## ZB gallium(III) arsenide, biaxially strained by -3% in the (001) plane
PBE+D4 results
total energy per atom referenced to zero strain: 15.53 meV atom⁻¹
average in-plane stress (tensile positive): -3.783 GPa

## bismuth oxide fluoride (space group Pbcm, #57)
r2SCAN+D4 results
calculated band-gap energy: 3.7 eV
measured: BiOF (P4/nmm): band gap 3.6 eV (direct)

## zinc-blende gallium(III) phosphide (space group F-43m, #216)
r2SCAN+D4 results
minimum splitting between the top two valence bands near the VBM: 0.00 eV
effective hole mass mh* along the direction of smallest mass: 0.40 m_e
highest hole effective mass in any crystal direction: 0.40 m_e
VB1–VB2 splitting at the VBM: 0.00 eV
abs(Ec↑ − Ec↓): 0.00 eV
splitting between the spin-up and spin-down valence band maxima: 0.00 eV
measured: hole mass 0.5 m_e (mean value)

## zinc-blende indium(III) phosphide (space group F-43m, #216), uniaxially strained by +2% along [111]
PBEsol results
longitudinal wave velocity of the polycrystalline aggregate: 4.747 km s⁻¹
shear sound speed (polycrystalline): 2.611 km s⁻¹
Debye temperature from elastic wave velocities: 294.0 K
measured: unstrained InP (F-43m): longitudinal speed of sound 5.13 km/s, transverse speed of sound 3.08 km/s; unstrained InP (sphalerite, F-43m): Debye temperature 412 K (140 K, calorimetric, from heat capacity at the stated temperature)

## CsCl-type rhodium aluminide, under 6 GPa pressure
r2SCAN results
V/N: 13 Å³ per atom

## La2NiTiO6 (space group P21/c, #14)
r2SCAN+U results
largest atom-resolved magnetic moment: 1.64 μB
ferromagnetic stabilization energy relative to the lowest competing magnetic order: -72 meV per magnetic atom
measured: ordered moment 2.05 μB (for Ni, 1.5 K, neutron powder diffraction)

## lithium cesium molybdate (space group Cm, #8)
r2SCAN, of the electrons alone, at long wavelengths results
birefringence: 0.009
n: 1.610

## CuAu-ordered GaP0.5As0.5, biaxially strained by +2.25% in the (001) plane
PBE0@PBE results
calculated band-gap energy: 2.2 eV
measured: unstrained GaP0.5As0.5 (alloy, F-43m): band gap 2.0 eV (300 K)

## RbAuTiTe3 (space group P21/m, #11)
r2SCAN+rVV10 results
net magnetic moment μ: 0.0 μB per atom

## Bi2HgSnF5 (space group P-1)
r2SCAN results
ΔHf: -1.9 eV/atom

## Hg2SnF3 (space group R-3m)
r2SCAN+rVV10 results
photon-energy span of the optically clear window above the lowest-lying plasmon mode: 0.25 eV
photon-energy span of the hyperbolic band: 2.56 eV
CIE 1976 a,b chroma: 15
lightness L*: 81
a* value: -5
color coordinate b*: 15

## LuAlF6 (space group R-3)
HSE06, on the structure from r2SCAN results
ion-clamped dielectric constant from the HSE06 hybrid functional: 1.93

## Cs2ZnTiSe4 (space group C222, #21)
r2SCAN+rVV10 results
V/N: 30 Å³ per atom

## InGaSe2, sheet, two layers, parallel, Se over In
SevenNet-0+D3(BJ) (machine-learned potential) results
adhesion energy between the two layers: 0.292 J m-2

## Sr2TaN3 (space group Cmc21, #36)
G₀W₀@r2SCAN (with r2SCAN's spin-orbit coupling added) results
calculated G0W0+SOC direct band gap: 2.32 eV
smallest vertical gap minus band gap by single-shot GW including spin-orbit effects: 0.04 eV

## CaInI3 (space group Cmcm, #63)
DD-RSH-CAM with spin-orbit coupling results
calculated band-gap energy: 4.0 eV

## ordered K0.75Li0.25Br (space group Pm-3m, #221)
r2SCAN results
ΔHf: -1.9 eV/atom

## ZnTe (space group F-43m)
r2SCAN+rVV10 results
calculated smallest direct gap: 1.83 eV
measured: band gap 2.39 eV (2 K)

## Ni3CuIn2 (space group P-6m2, #187)
PBEsol results
wavenumber of the lowest-lying optical phonon at the Brillouin zone centre (negative if imaginary): 47.04 1/cm
phonon-limited basal-plane resistivity at room temperature: 17.17 uOhm cm
phonon resistivity ρph parallel to c at room temperature: 7.373 uOhm cm
electron-phonon interaction constant lambda: 0.185
average distance an electron travels between collisions at room temperature: 12.85 nm

## RhPd4Zn5 (space group P4/mmm)
r2SCAN results
calculated density: 10.32 g/cc
formation energy ΔEcp relative to the most competing phases: 11 meV atom⁻¹
E_coh per atom: 3.50 eV/atom
electronic DOS g(EF): 0.27 per eV per atom

## Pb2CdO2I2 (space group C2/m)
r2SCAN+rVV10 results
remark: without LO-TO splitting
highest phonon wavenumber at q = 0 (without LO–TO splitting): 427 1/cm

## B2 CoAl (space group Pm-3m), -0.8% biaxial strain in the (001) plane
PBEsol results
phonon-limited basal-plane resistivity at room temperature: 3.898 uOhm cm
phonon resistivity ρph parallel to c at room temperature: 3.715 uOhm cm
electron-phonon interaction constant lambda: 0.065
average distance an electron travels between collisions at room temperature: 63.46 nm
measured: unstrained CoAl (Pm-3m): resistivity 14 μΩ cm (295 K)

## half-Heusler HfRhSb
r2SCAN results
calculated density: 10.89 g/cc
E_coh per atom: 5.84 eV/atom

## Eu(OH)2 (space group P-3m1, #164)
r2SCAN+rVV10 results
calculated density: 5.08 g/cc
formation energy ΔEcp relative to the most competing phases: 36 meV atom⁻¹
E_coh per atom: 4.49 eV/atom
electronic DOS g(EF): 0.29 per eV per atom

## Al3NP2 (space group P3m1, #156)
PBEsol+D3(BJ) results
bulk modulus K: 104 GPa

## RbCuTe (space group Cmcm)
r2SCAN+rVV10 results
shear modulus: 6.2 GPa
Young modulus: 16.5 GPa

## MoSSe (space group Pm), sheet, 2 layers
PBE+D3(BJ) results
cleavage energy: 0.6 J m-2

## SrHgF3 (space group P-3m1, #164)
HSE06 results
calculated smallest direct gap: 4.16 eV

## LiTaN2 (space group I41/amd, #141)
r2SCAN results
net magnetic moment μ: 0.0 μB per atom

## ordered K0.5Na0.5AlSe2 (space group C2, #5)
r2SCAN+rVV10 results
ΔHf: -1.2 eV/atom

## Ag2BaSnSe4 (space group I222, #23)
PBE results
calculated density: 5.55 g/cc
formation energy ΔEcp relative to the most competing phases: -30 meV atom⁻¹
E_coh per atom: 3.32 eV/atom
measured: density 5.88 g/cm³ (orthorhombic, X-ray density)

## Na4Al3Si3O12Cl (space group P-43n, #218)
r2SCAN results
optical dielectric constant calculated with r2SCAN: 2.21